[r2SCAN+rVV10, at 300 K with vibrations] AlAs: r2SCAN volume at 300 K including vibrational effects = 22.86 Å3/atom [expt.: volume 22.67 Å³/atom (diffraction)]